[HSE06 hybrid DFT] RaO [P63/mmc]: V/N = 22.5 Å³ per atom
[r2SCAN meta-GGA] rhombohedral intermetallic YZr2Rh4Zn [R-3m]: V/N = 17.1 Å³ per atom
[r2SCAN+U] trigonal barium zinc uranium oxide (Ba3ZnU2O9) [P-3m1]: V/N = 15.7 Å³ per atom
[DFT (PBEsol)] tetragonal intermetallic TaNi2Al3 [P4/mmm]: V/N = 13.2 Å³ per atom
[DFT (PBEsol)] cubic intermetallic MgScCu2 [Fm-3m]: V/N = 15.7 Å³ per atom
[r2SCAN meta-GGA] orthorhombic thorium magnesium boride (Th2MgB10) [Pbam], no spin: V/N = 10.8 Å³ per atom
[r2SCAN+rVV10] Cs2ZrSnTe4 [P2/m]: V/N = 37.6 Å³ per atom
[r2SCAN meta-GGA] hexagonal barium palladium silicide (Ba2Pd12Si7) [P-6]: V/N = 16.7 Å³ per atom
[r2SCAN meta-GGA] monoclinic holmium gold oxide (HoAuO3) [P2_1/m]: V/N = 12.6 Å³ per atom
[DFT (PBEsol)] rhombohedral Al5 N2 P3 [R3m]: V/N = 16.1 Å³ per atom
[r2SCAN meta-GGA] tetragonal strontium zinc gallium silicide (SrZn2GaSi) [I4mm]: V/N = 19.4 Å³ per atom
[r2SCAN+rVV10] K2Gd2Sb2Se9 [C2/m]: V/N = 27.8 Å³ per atom; vs measured: volume = 28.18 Å³/atom (diffraction)
[r2SCAN meta-GGA] monoclinic P1 Sb1 [C2/m], at 0.5 GPa: V/N = 27.3 Å³ per atom
[r2SCAN meta-GGA] monoclinic Cr1 N1 O1 [C2/m]: V/N = 8.4 Å³ per atom
[r2SCAN meta-GGA] orthorhombic chromium manganese boride (CrMnB4) [Immm]: V/N = 7.9 Å³ per atom
[r2SCAN meta-GGA] tetragonal praseodymium iron arsenide (Pr6Fe13As) [I4/mcm]: V/N = 19.1 Å³ per atom